DFT results

rutile-type silica (SiO2), under an applied pressure of 16 GPa
functional: LDA
298.15 K entropy: 22.404 J/(mol K)
experiment: SiO2 (stishovite, P42/mnm) at ambient pressure: standard entropy = 6.13 cal/(mol K) (298 K)

rhombohedral KScO2 (space group R-3m, No. 166)
functional: PET-OMAD-S (machine-learned potential)
lowest Γ-point phonon frequency excluding acoustic modes (imaginary reported as negative): 122.7 cm⁻¹
mean linear thermal expansivity at room temperature: 13.09 ppm/°C
linear thermal expansivity normal to the c-axis at room temperature: 12.35 ppm/°C
α_c at room temperature: 14.58 ppm/°C
Grüneisen coefficient at a temperature of 300 K: 1.553
molar heat capacity at constant pressure and 300 K: 84.52 J/(mol K)

body-centered cubic sodium (Na)
functional: PET-OMAD-S (machine-learned potential)
remark: doubtful
mean linear thermal expansivity at room temperature: 61.63 ppm/°C
Grüneisen coefficient at a temperature of 300 K: 1.316
molar heat capacity at constant pressure and 300 K: 26.33 J/(mol K)
298.15 K entropy: 49.56 J/(mol K)
experiment: linear thermal expansion coefficient = 71 10⁻⁶/K, Grüneisen parameter = 1.25 (bcc), heat capacity = 28.3 J/(mol K) (298 K), standard entropy = 51.21 J/(mol K) (298 K)

rock-salt barium selenide (BaSe)
functional: GGA-PBEsol
mean linear thermal expansivity at room temperature: 13.92 ppm/°C
Grüneisen coefficient at a temperature of 300 K: 1.464
molar heat capacity at constant pressure and 300 K: 49.84 J/(mol K)
298.15 K entropy: 91.12 J/(mol K)
experiment: standard entropy = 90.8 J/(mol K) (B1, 298.15 K)

cubic Sn3Si5 (space group P-43m, No. 215)
functional: PET-OMAD-S (machine-learned potential)
mean linear thermal expansivity at room temperature: 3.852 ppm/°C
Grüneisen coefficient at a temperature of 300 K: 0.507
molar heat capacity at constant pressure and 300 K: 176.24 J/(mol K)
298.15 K entropy: 236.40 J/(mol K)

tetragonal copper(I) sulfide (Cu2S)
functional: a learned potential, quasi-harmonic to first order, at constant pressure, on a structure that the potential relaxed and DFT didn't
heat capacity at constant pressure at 300 K by a learned potential: 72.6 J/(mol K)
experiment: Cu2S (chalcocite, P21/c): heat capacity = 76.9 J/(mol K) (298.15 K)

ferruccite (sodium tetrafluoroborate) (NaBF4) (space group Cmcm, No. 63)
functional: r²SCAN, quasi-harmonic to first order, at constant pressure
constant-pressure heat capacity C_p at room temperature computed with the r2SCAN functional: 114.6 J/(mol K)
experiment: heat capacity = 120.3 J/(mol K) (298.15 K, evaluated compilation)

tetragonal BaLa2ZnO5 (space group I4/mcm, No. 140)
functional: r²SCAN, quasi-harmonic to first order, at constant pressure, with the electrons' part, if any
constant-pressure heat capacity C_p at room temperature computed with the r2SCAN functional: 200.7 J/(mol K)

Pd3Rh (space group Pm-3m)
functional: PET-OMAD-S (machine-learned potential)
mean linear thermal expansivity at room temperature: 10.83 ppm/°C
Grüneisen coefficient at a temperature of 300 K: 2.466
molar heat capacity at constant pressure and 300 K: 97.20 J/(mol K)
298.15 K entropy: 135.48 J/(mol K)

monoclinic Ba2SrUO6 (space group P21/c, No. 14)
functional: PET-OMat corrected by r²SCAN, by thermodynamic integration
heat of fusion by a potential corrected by DFT: 229 kJ/mol
ΔV/V on melting (DFT-corrected MLIP): 16.3 %
m.p.: 2375 K

2H-copper indium oxide (CuInO2) (space group P63/mmc, No. 194)
functional: GGA-PBEsol
lowest Γ-point phonon frequency excluding acoustic modes (imaginary reported as negative): 36.91 cm⁻¹
mean linear thermal expansivity at room temperature: 3.692 ppm/°C
linear thermal expansivity normal to the c-axis at room temperature: 4.512 ppm/°C
Grüneisen coefficient at a temperature of 300 K: 0.571
molar heat capacity at constant pressure and 300 K: 80.88 J/(mol K)
298.15 K entropy: 98.72 J/(mol K)

trigonal K4Li3As7Te7O42 (space group P3, No. 143)
functional: a learned potential, quasi-harmonic to first order, at constant pressure, on a structure that the potential relaxed and DFT didn't
heat capacity at constant pressure at 300 K by a learned potential: 1090 J/(mol K)

Heusler LiIrGa2
functional: PBEsol with the coupling to phonons
linear specific heat coefficient: 6.46 mJ/(mol K²)
experiment: Sommerfeld coefficient = 5.52 mJ/(mol K²) (by heat capacity, on a polycrystal)

trigonal CaMgCdBr6 (space group P312, No. 149)
functional: r²SCAN+rVV10, harmonic, at constant volume
harmonic phonon specific heat C_ph at 298 K using the r2SCAN functional: 216.0 J/(mol K)

cubic BiXeBr3 (space group I4132, No. 214), element: Xe
functional: PBEsol, harmonic
edge ratio ν_high/ν_low of the lowest-frequency vibrational band gap calculated with PBEsol (1 if no gap opens): 1
ZPE (PBEsol): 13.5 meV atom⁻¹
S_vib (298 K, PBEsol): 294.5 J/(mol K)
PBEsol harmonic phonon heat capacity C_V at 298 K: 123.0 J/(mol K)
average Xe vibrational frequency (PBEsol): 24 cm⁻¹

half-Heusler ScNiSb
functional: PET-OMAD-S (machine-learned potential)
mean linear thermal expansivity at room temperature: 10.76 ppm/°C
Grüneisen coefficient at a temperature of 300 K: 1.639
molar heat capacity at constant pressure and 300 K: 71.07 J/(mol K)
298.15 K entropy: 92.31 J/(mol K)